Calculated properties

1. Fe2Sb (P4/nmm): r2SCAN largest spin magnetic moment in an atom-centered sphere 2.87 μ_B
2. intermetallic ThMn₄Al₈ (I4/mmm): r2SCAN largest spin magnetic moment in an atom-centered sphere 2.93 μ_B, stabilization energy of the best altermagnetic state over the best competing magnetic state -49 meV per magnetic atom
3. CuNiPtO₄ (copper nickel platinum oxide) (Imma): r2SCAN+U largest spin magnetic moment in an atom-centered sphere 1.63 μ_B, stabilization energy of the best altermagnetic state over the best competing magnetic state -17 meV per magnetic atom
4. LiMn(SO4)F (P-1): r2SCAN+U largest spin magnetic moment in an atom-centered sphere 4.21 μ_B
5. cupric fluoride (CuF₂) (Pbca): r2SCAN+U largest spin magnetic moment in an atom-centered sphere 0.80 μ_B, average spin splitting within 1 eV below the valence band maximum 0.070 eV, mean spin splitting ⟨ΔE_s⟩ of the empty bands (lowest 1 eV) 0.010 eV, stabilization energy of the best altermagnetic state over the best competing magnetic state 0.4 meV per magnetic atom [experiment: CuF2 (P21/c): ordered moment = 0.75 μB (for Cu, at 1.9 K, by neutron diffraction, on a powder)]
6. EuFe₂Br₈ (europium iron bromide) (C2/m): r2SCAN+U+rVV10 largest spin magnetic moment in an atom-centered sphere 6.67 μ_B
7. CeIr₄B₄ (cerium iridium boride) (P4₂/n): r2SCAN largest spin magnetic moment in an atom-centered sphere 0.84 μ_B
8. Co₂SbAs (Pmmn): r2SCAN largest spin magnetic moment in an atom-centered sphere 0.61 μ_B
9. intermetallic V₅Mn (C2/m): r2SCAN largest spin magnetic moment in an atom-centered sphere 1.13 μ_B
10. K₂MnBr₄ (potassium manganese bromide) (P2₁/m): r2SCAN+U+rVV10 largest spin magnetic moment in an atom-centered sphere 4.39 μ_B
11. MgMn₆Ge₆ (magnesium manganese germanide) (Immm): r2SCAN largest spin magnetic moment in an atom-centered sphere 3.19 μ_B, stabilization energy of the best altermagnetic state over the best competing magnetic state -131 meV per magnetic atom [experiment: MgMn6Ge6 (P6/mmm): ordered moment = 2.02 μB (for Mn, 1.4 K, neutron powder diffraction)]
12. Ra2MgRuO6 (Fm-3m): r2SCAN largest spin magnetic moment in an atom-centered sphere 1.03 μ_B
13. Na₂CeNpN₄ (sodium cerium neptunium nitride) (P2/m): r2SCAN largest spin magnetic moment in an atom-centered sphere 1.08 μ_B
14. intermetallic ScCoPdGa (F4̄3m): r2SCAN largest spin magnetic moment in an atom-centered sphere 1.56 μ_B
15. YCo₆P₄ (yttrium cobalt phosphide) (P6̄m2): r2SCAN largest spin magnetic moment in an atom-centered sphere 0.78 μ_B
16. Sr2Mn2SnO8 (C2/m): r2SCAN+U largest spin magnetic moment in an atom-centered sphere 2.63 μ_B